Task: estimate the r²SCAN result for NbNi15Cu4 (#123).
Answer: atomic volume 11.0 Å3/atom

Q: What does r²SCAN give for Mg3Au2Sn (P4/mmm)?
A: The atomic volume is 19.5 Å3/atom.

As measured, La2S3 (Pnma) has a volume of 25.78 Å³/atom (diffraction).
Task: estimate the r2SCAN+rVV10 result for alpha-La2S3.
Answer: atomic volume 24.9 Å3/atom

Q: What does r²SCAN give for Ca3Ni4In4 (#217)?
A: The atomic volume is 21.1 Å3/atom.

Task: estimate the OFR2 result for Ga4Al2PSb5 (#156).
Answer: atomic volume 27.0 Å3/atom

Task: estimate the GGA-PBEsol result for Ga4P2AsSb (#115).
Answer: atomic volume 22.7 Å3/atom

Task: estimate the r2SCAN+D3(BJ) result for CaS3 (Aea2).
Answer: atomic volume 21.8 Å3/atom

Q: What does SevenNet-l3i5 (machine-learned potential) give for Zr3TaIn2C2 (#156)?
A: The atomic volume is 17.9 Å3/atom.

Task: estimate the HSE06+D3 result for Cu2Ga2Te3Se (#5).
Answer: atomic volume 24.9 Å3/atom

Q: What does r²SCAN give for RbSc5S8 (#12)?
A: The atomic volume is 22.8 Å3/atom.

Q: What does GGA-PBEsol give for NiGaPb2O6 (#146)?
A: The atomic volume is 11.8 Å3/atom.

Task: estimate the r2SCAN+U result for PbMnPuO5 (#2).
Answer: atomic volume 15.7 Å3/atom